compound	space group	case	functional	remark	result	lab value
GaAlS2	Pnma	-	PET-OMat-S (machine-learned potential)	-	lowest optical phonon at the zone centre (negative if imaginary) 35.52 cm⁻¹; mean lattice thermal conductivity at 300 K 1.758 W/(m K); mean lattice thermal conductivity at 300 K with a single isotope of each element 1.768 W/(m K)	-
Au2BaSi	Pmmn	-	HSE06	-	lowest optical phonon at the zone centre (negative if imaginary) 16.01 cm⁻¹	-
3R-tungsten disulfide	-	-	rVV10	-	lowest optical phonon at the zone centre (negative if imaginary) 280.4 cm⁻¹; mean lattice thermal conductivity at 300 K 103.5 W/(m K); lattice thermal conductivity across the c axis at 300 K 153.6 W/(m K); mean lattice thermal conductivity at 300 K with a single isotope of each element 138.3 W/(m K)	WS2 (P63/mmc): thermal conductivity 53 W/(m K) (bilayer), thermal conductivity 124 W/(m K) (in the basal plane, 295 K)
AgCrTe2	R-3m	-	PET-OMat-S (machine-learned potential)	-	lowest optical phonon at the zone centre (negative if imaginary) 46.51 cm⁻¹	-
MoBaAsO6	P312	-	PBEsol	doubtful	lowest optical phonon at the zone centre (negative if imaginary) 85.57 cm⁻¹	-
Fe2TaZr	P4/mmm	-	EAM (force field)	-	lowest optical phonon at the zone centre (negative if imaginary) 121.2 cm⁻¹	-
potassium hexafluoroplatinate(IV)	Fm-3m	-	PBEsol	-	lowest optical phonon at the zone centre (negative if imaginary) -39.29 cm⁻¹; mean electronic relative permittivity 2.291; long-wavelength refractive index (mean over directions) 1.513; birefringence (extraordinary less ordinary index) 0.000	K2PtF6 (P-3m1): refractive index 1.498 (single crystal, least principal value)
Zr2N2Se	P6_3/mmc	under biaxial strain of -1% in the (0001) plane	PET-OMAD-S+D3(BJ) (machine-learned potential)	-	lowest optical phonon at the zone centre (negative if imaginary) 81.63 cm⁻¹	-
Sb2Se2Te	R3m	+1.2% uniaxial strain along [1-100]	rVV10	-	lowest optical phonon at the zone centre (negative if imaginary) 42.87 cm⁻¹	-
SnCd2Cs2Te4	C2/m	-	PBEsol	-	lowest optical phonon at the zone centre (negative if imaginary) 35.34 cm⁻¹; mean electronic relative permittivity 8.287; long-wavelength refractive index (mean over directions) 2.879	-
MoTa2HfO6	R3	-	PBEsol	doubtful	lowest optical phonon at the zone centre (negative if imaginary) 82.90 cm⁻¹	-
AlGaBaSe4	P4/nbm	under biaxial strain of -0.75% in the (001) plane	PBEsol	-	lowest optical phonon at the zone centre (negative if imaginary) 31.22 cm⁻¹	-
MoRuSi4C6	P3m1	-	PBEsol	-	lowest optical phonon at the zone centre (negative if imaginary) 65.62 cm⁻¹	-
MoTi3Si2	Fmm2	+2% uniaxial deformation along [010], cell otherwise fixed	HSE06	-	lowest optical phonon at the zone centre (negative if imaginary) 164.4 cm⁻¹	-
Cd3Mg2SeTe4	R3m	+2.4% biaxial strain in (10-10), no Poisson relaxation	PBEsol	-	lowest optical phonon at the zone centre (negative if imaginary) 22.41 cm⁻¹	-
Sr2Sb2O5	C2/m	-	N12	-	lowest optical phonon at the zone centre (negative if imaginary) 49.31 cm⁻¹; mean electronic relative permittivity 4.506; long-wavelength refractive index (mean over directions) 2.123	-
wurtzite-derived zinc silicon nitride	-	under biaxial strain of +0.5% in the (001) plane	r2SCAN+D3(BJ)	-	lowest optical phonon at the zone centre (negative if imaginary) 145.2 cm⁻¹; mean electronic relative permittivity 4.786; long-wavelength refractive index (mean over directions) 2.188	ZnSiN2 (Pna21): refractive index 2.179 (film, at 676.4 nm, in the basal plane, TE min guided mode, assumed to be n_x)
SnMo3S7Te	P3m1	-	rVV10	-	lowest optical phonon at the zone centre (negative if imaginary) 13.57 cm⁻¹	-
AgNi3Ru2	P4/mmm	-	HSE06	-	lowest optical phonon at the zone centre (negative if imaginary) 85.23 cm⁻¹	-
RuPtO4	Cmmm	at 4 GPa	PBEsol	-	lowest optical phonon at the zone centre (negative if imaginary) 72.48 cm⁻¹	-
Al2PtNi	P4/mmm	+1.6% uniaxial deformation along [001], cell otherwise fixed	SevenNet-l3i5 (machine-learned potential)	doubtful: it relaxed to a cell whose proportions differ from the given one's by over 8%	lowest optical phonon at the zone centre (negative if imaginary) -33.42 cm⁻¹	-
AlGa2N3	I-4m2	under biaxial strain of -0.75% in the (110) plane	PBEsol	-	lowest optical phonon at the zone centre (negative if imaginary) 172.6 cm⁻¹; mean electronic relative permittivity 5.403; long-wavelength refractive index (mean over directions) 2.325	-
lithium aluminum selenide	I-42d	-	r2SCAN+D4	-	lowest optical phonon at the zone centre (negative if imaginary) 81.31 cm⁻¹; mean electronic relative permittivity 4.586; long-wavelength refractive index (mean over directions) 2.142; birefringence (extraordinary less ordinary index) 0.042	-
Al2GaIn2P5	I-4m2	shear strain of +2.25% between the [110] and [001] directions	r2SCAN	-	lowest optical phonon at the zone centre (negative if imaginary) 61.65 cm⁻¹; mean electronic relative permittivity 8.599; long-wavelength refractive index (mean over directions) 2.932	-